Calculated properties

r2SCAN+rVV10 run on PbAs2S4 (R-3m) finished: volume = 22 Å³/atom; vs measured: PbAs2S4 (Pnma): volume = 23.16 Å³/atom (diffraction)
r²SCAN run on K2Li2US4 (C2/m) finished: energy above hull = 5 meV/atom, cohesive energy = 4.14 eV/atom, density = 3.60 g/cm³, formation energy with spin-orbit coupling = -1.678 eV/atom